At the rSCAN level, GaN2Y (P-4m2) shows a calculated band gap of 0.79 eV.

According to DD-r²SCANH with spin-orbit coupling, Cl6Cs2Th (P-3m1) has a calculated band gap of 8.13 eV.

According to HSEsol, AlSb (F-43m) (+1.5% uniaxial strain along [110]) has a calculated band gap of 1.65 eV. In the lab, unstrained AlSb (sphalerite, F-43m) shows a band gap of 1.6 eV (298 K).

According to HSE06@PBE, BaHf2O6Sr (Cmmm) has a calculated band gap of 5.41 eV.

At the r²SCANh level, Cs2O4SiZn (Imm2) shows a calculated band gap of 4.58 eV.

According to HSE, Li3SCl (P63mc) has a calculated band gap of 5.06 eV.

At the HSE06@PBE level, cubic F6K2Si (at 12 GPa) shows a calculated band gap of 11.35 eV. Measurements on F6K2Si (Fm-3m) at ambient pressure find an optical gap of 9.6 eV (powder, 7.3 K, exciton peak in synchrotron VUV luminescence excitation spectrum).

According to GW (G0W0 from PBE), fluorite CdF2 (Fm-3m) has a calculated band gap of 5.41 eV. Experimentally, it has a band gap of 8.0 eV (approximate).